Task: estimate the r2SCAN with HSE06 band edges result for antisite Se on the As sublattice (SeAs) in As2 Cu1 Ga3 Se2 [P4̄m2].
Answer: (0/+) donor level above the valence band 0.96 eV and (0/+) donor level below the conduction band 0.01 eV

Q: What does r2SCAN+rVV10 give for Au2 Sb4 Sr3 Zn2 [P3̄m1]?
A: The enthalpy of formation is -0.81 eV atom⁻¹.

Measurements on Lu1 Ni1 (Pnma) find a formation enthalpy of -95 kJ/mol (by high-temperature direct synthesis calorimetry).
Task: estimate the BLYP result for Lu1 Ni1 [Pnma].
Answer: enthalpy of formation -0.60 eV atom⁻¹

Q: What does r2SCAN+U give for Co1 La2 O6 Pt1 [P2₁/c]?
A: The first moment of the normalized lanthanum partial phonon density of states is 130 cm-1, the first moment of the normalized cobalt partial phonon density of states is 214 cm-1, the first moment of the normalized platinum partial phonon density of states is 190 cm-1 and the first moment of the normalized oxygen partial phonon density of states is 398 cm-1.

Q: What does r2SCAN give for C3 S3 Sc2 Zr4 [C2/c]?
A: The electric field gradient (EFG) V_zz at scandium nuclei is -0.25 ×10²¹ V/m², the asymmetry parameter η of the Sc EFG tensor is 0.11, the magnitude of C_Q(Sc) is 1.33 MHz and the highest ν_NQR(Sc) is 0.285 MHz.

Q: What does r2SCAN with HSE06 band edges give for O incorporated on the P sublattice (OP) in Al1 P1 Si1 [P3m1] (Wyckoff 1b, x = 1/3, y = 2/3, z = 0.09, at the chemical potential limit most favourable to the defect)?
A: The formation energy at the VBM for charge state +1 is 1.40 eV, the formation energy at the VBM for charge state 0 is 2.58 eV and the formation energy at the VBM for charge state -1 is 4.31 eV.

Q: What does r2SCAN+rVV10 give for P [Pmna] (remark: elastically unstable)?
A: The elastic stiffness C11 is 202 GPa, the elastic stiffness C12 is -6.0 GPa, the elastic stiffness C13 is 36.3 GPa, the elastic stiffness C22 is 41.1 GPa, the elastic stiffness C23 is -12.5 GPa and the elastic stiffness C33 is 47.5 GPa.

Q: What does r2SCAN give for Al5 C3 N1 [P6₃/mmc]?
A: The electron Fröhlich parameter α_e is 0.770, the electron-polaron binding energy E_b is 65 meV, the polaronic electron mass is 0.42 m_0 and the average longitudinal optical (LO) phonon energy is 83 meV.